## Nd2CuO4 (tetragonal T' structure, I4/mmm, 14 atoms per cell, single crystal, neutron diffraction)
Lab-measured results
unit cell volume: 189.3 Å³, or 13.52 Å³ per atom

## TiNiSn (half-Heusler, F-43m, 12 atoms per cell, powder)
Lab-measured results
unit cell volume: 208.5 Å³, or 17.38 Å³ per atom

## LiPdGaF6 (P-31c, Z = 2, single crystal, single-crystal four-circle diffractometry)
Lab-measured results
unit cell volume: 204.6 Å³, or 11.37 Å³ per atom

## ScSnPt (P-62c, Z = 6, diffraction)
Lab-measured results
unit cell volume: 344.4 Å³, or 19.13 Å³ per atom

## LaH23C4N6Cl4O10 (Cmc21, 192 atoms per cell, 293 K, diffraction)
Lab-measured results
unit cell volume: 2069 Å³, or 10.78 Å³ per atom

## CrB2 (P6/mmm, 3 atoms per cell, ceramic, 298 K, X-ray powder diffraction)
Lab-measured results
unit cell volume: 23.53 Å³, or 7.84 Å³ per atom

## C9H8N4 (P21, Z = 2, 100 K, diffraction)
Lab-measured results
unit cell volume: 413.3 Å³, or 9.84 Å³ per atom

## Ni3In2S2 (shandite, rhombohedral, R-3m, hexagonal axes, 21 atoms per cell, 300 K, hexagonal setting, powder XRD)
Lab-measured results
unit cell volume: 339.4 Å³, or 16.16 Å³ per atom